crystal & symmetry & system & theory & remark & result & experiment \\
\hline
Rb2AuRhCl6 & Fm-3m & - & r2SCAN & - & calculated smallest valence-to-conduction band separation at the same k-point 0.46 eV & - \\
TaNbNF7 & Ima2, No. 46 & - & r2SCAN+D4 & - & density 4.75 g/cm^3 & - \\
CsSiPTe & Cc, No. 9 & - & r2SCAN+rVV10 & - & calculated smallest valence-to-conduction band separation at the same k-point 1.68 eV & - \\
Pb4TeSe3 & Pm-3m & - & r2SCAN & - & mixing energy relative to PbSe and PbTe in the Fm-3m structure 27.97 meV/atom & - \\
TiSiC2 & R3m, No. 160 & - & PBEsol & - & minimum optical phonon frequency ω_min at the Γ point (imaginary modes negative) 164.2 1/cm & - \\
SrIr2Ge2 & I4/mmm, No. 139 & wavelength: 532, thickness: 10 & PBEsol & - & b* color value (+ yellow, − blue) 0.00; chroma in the L*a*b* color space 4; total solar absorptance of a smooth, flat surface 51 %; T_vis (daylight, 10 nm thick film) 33 %; energy width of the hyperbolic regime 0.11 eV; absolute reflectance anisotropy between polarizations at 532 nm 15 points & - \\
TiZrC2 & I41/amd, No. 141 & - & PET-MAD-S 1.6 (machine-learned potential) & - & minimum optical phonon frequency ω_min at the Γ point (imaginary modes negative) 201.5 1/cm & - \\
YZnPb & F-43m, No. 216 & - & PET-OMAD-S (machine-learned potential) & - & E_form -0.32 eV/atom & - \\
AcCrS3 & Pnma & - & r2SCAN & - & density 5.89 g/cm^3; energy relative to the most stable decomposition products -19 meV/atom; cohesive energy 4.98 eV/atom & - \\
Zn4Se3S & P-43m, No. 215 & - & PET-OMAD-S (machine-learned potential) & - & bulk modulus B_0 65 GPa & - \\
LiGe2N3 & Cmc21, No. 36 & - & r2SCAN & - & E_form -0.41 eV/atom & - \\
iron(IV) fluoride & P21/c, No. 14 & - & r2SCAN+U & - & magnetization 0.00 T; energy by which FM order is favored over the best competing order -14.8 meV per magnetic atom & - \\
aluminium arsenide & - & - & LAK & - & calculated E_g 2.19 eV & band gap = 2.16 eV (298 K) \\
PbSnOF2 & Pmmn, No. 59 & - & PBEsol & - & E_form -1.89 eV/atom & - \\
NaZnAs & P4/nmm, No. 129 & in the unit cell of NaZnSb & PBEsol & - & mean nearest-neighbour distance 2.857 Å; average nearest-neighbor distance at the 4-coordinate As site 2.647 Å & - \\
double perovskite Cs2NaBiBr6 & - & - & PBEsol & - & magnetization M 0.00 μB per atom & - \\
triplatinum tetroxide & Pm-3n, No. 223 & - & PBEsol & - & calculated E_g 0.00 eV & - \\
Hf2TaC2N & P3m1, No. 156 & - & PBE & - & DOS within ~0.2 eV of E_F 0.269 states/eV per atom & - \\
ceria (ceric oxide) & Fm-3m, No. 225 & - & HSE06 & - & calculated E_g 3.60 eV & band gap = 3.2 eV (bulk) \\
InP: InP with 3 P removed, in charge state +1, structure 24fde1 & - & - & our DFT code (PBEsol) & - & energy relative to the initial configuration 0.52 eV & - \\
dilithium oxide & Fm-3m, No. 225 & - & GW (G0W0 from PBE) & - & calculated minimum direct band gap 7.884 eV & - \\
BaPaUO6 & P4/nmm, No. 129 & - & r2SCAN & the magnetic order is undecided & largest site-resolved magnetic moment 0.88 μ_B; magnetization 0.07 T; energy by which FM order is favored over the best competing order 0.0 meV per magnetic atom & - \\
Sn3PbTe4 & Pm-3m, No. 221 & - & PET-OMAD-S (machine-learned potential) & - & G_VRH 21.30 GPa; E_Hill 54.69 GPa; largest normal-mode wavenumber at the simulation cell's Brillouin-zone center 85.81 1/cm; mixing energy relative to PbTe and SnTe in the Fm-3m structure 4.108 meV/atom; ν_H 0.284; longitudinal wave speed c_L in a polycrystal 3.165 km s⁻¹ & - \\
CdZn7S8 & P3m1, No. 156 & V_{S}^0 center (site 8 of 8), periodic cell with 48 atoms & r2SCAN & - & average outward movement of the atoms coordinating the defect site -0.184 Å; largest displacement of a host atom 0.801 Å & - \\
In2AsP at +1% strain & - & - & VASP (mBJ) & - & log₁₀ C_p (direct Auger) -28.82 cm⁶/s; height of the lowest side valley (X or L) 0.865 eV & - \\
Sc2Mg3Cd3 & R3m, No. 160 & - & PBEsol & - & E_form -0.23 eV/atom & - \\
tetragonal yttrium dicarbide & - & compare: mixture & PBE against the same mixture & - & formation energy from competing phases (GGA-PBE) 66 meV/atom & - \\
LaCuZnP2 & P21/c, No. 14 & - & PBE & - & density 5.63 g/cm^3; energy relative to the most stable decomposition products -38 meV/atom; cohesive energy 3.97 eV/atom & - \\
L12 ZrIr3 & Pm-3m, No. 221 & - & LDA & - & mean atomic volume 15.1 Å³ per atom & volume = 15.29 Å³/atom (diffraction) \\
K2GeBr6 & I4/m, No. 87 & - & r2SCAN+rVV10 & - & mean atomic volume 29.9 Å³ per atom & - \\
Ba2ZrReO6 & P-6m2 & - & r2SCAN & - & density 7.27 g/cm^3; energy relative to the most stable decomposition products 82 meV/atom; cohesive energy 6.32 eV/atom & - \\
NbMoSi4 & P6222 & - & r2SCAN & - & density 5.99 g/cm^3; energy relative to the most stable decomposition products 28 meV/atom; cohesive energy 5.60 eV/atom; D(E_F) 0.25 per eV per atom & - \\